compound, source, cell volume V
"Cu2HgI4 (I-42m, Z = 2, powder)", experimental, "447.7 Å³, or 31.98 Å³ per atom"